compound, symmetry, method, volume per atom [A^3/atom], experimental value
Ti7W6O30, P3, r2SCAN meta-GGA, 12, -
Fe2P2O7·2H2O, "P21/c, monoclinic", r2SCAN+U, 10, "volume = 9.85 Å³/atom (297 K, diffraction)"
Sr2CaMoO6, C2/m, HSE06 hybrid DFT, 14, Sr2CaMoO6 (P21/c): volume = 13.79 Å³/atom (diffraction)
Ca2Ni4Ge3P, P4mm, r2SCAN meta-GGA, 16, -
ε-Fe2N-type divanadium carbide, -, r2SCAN meta-GGA, 11, V2C (Pbcn): volume = 10.99 Å³/atom (diffraction)
Fe3O4, Imma, r2SCAN+U, 11, Fe3O4 (Fd-3m): volume = 10.56 Å³/atom (diffraction)
ZrTiTa2Mo6, "Amm2, orthorhombic", DFT (PBEsol), 16, -
HgZn2Se3, "P42/mnm, tetragonal", r2SCAN meta-GGA, 26, -